Computed values

compound, space group, method, bulk modulus [GPa], measured
Pd4AuSb, C2/m, r2SCAN, 163, -
trigonal Al2SrSi2O8, "P-3c1, trigonal", r2SCAN, 96, "Al2SrSi2O8 (monoclinic feldspar, C2/c): bulk modulus 84 GPa (single crystal, single-crystal XRD in diamond-anvil cell)"
Mo, -, MS2, 279, "bulk modulus 273 GPa (bcc, powder, 300 K, synchrotron XRD in diamond anvil cell)"
tetragonal AlPSe4, "I-4, tetragonal", r2SCAN, 22, -
monoclinic Zr2HfC2, "C2/c, monoclinic", r2SCAN, 170, -
Tb2Ni2Sn, P4/mbm, r2SCAN, 93, -
Cs2NdYTe4, P2/m, r2SCAN, 28, -
La2Al2Se, R-3m, r²SCAN+rVV10, 67, -
tetragonal VHoO4, "P4/nbm, tetragonal", r2SCAN, 162, "VHoO4 (I41/amd): bulk modulus 143 GPa (powder, high-pressure X-ray diffraction in argon)"
hexagonal InAg5, "P-62m, hexagonal", PBEsol, 110, -
cubic CdO, "Fm-3m, cubic", rev-vdW-DF2, 137, bulk modulus 140 GPa
tetragonal Au2IrMg3, "P4/mmm, tetragonal", vdW-DF-cx, 113, -
tetragonal Sn2Mg6Sr, "P4/mmm, tetragonal", r2SCAN, 41, -
monoclinic AgLuSe2, "P2/m, monoclinic", PBEsol, 54, -
tetragonal In4RhLa2Ge2, "I4/mmm, tetragonal", MACE-MPA-0 (machine-learned potential), 63, -
monoclinic Sn2PtSc2, "C2/m, monoclinic", r2SCAN, 96, -
cubic ZnCuMgY, "F-43m, cubic", r2SCAN, 71, -
MgZnCdBeSe4, I-4, PBEsol, 60, -
orthorhombic Al5Ag5La2, "Pmmm, orthorhombic", r2SCAN, 91, -
Sc7In3N2, I4/mmm, r2SCAN, 93, -
triclinic Ni3Na2O5, "P-1, triclinic", r²SCAN+U, 144, -
MgSbTe2I, C2/m, r2SCAN, 23, -
rhombohedral AuBa2P, "R3m, rhombohedral", PBEsol, 29, -
trigonal BiAs2Te3, "P-3m1, trigonal", r²SCAN+rVV10, 39, -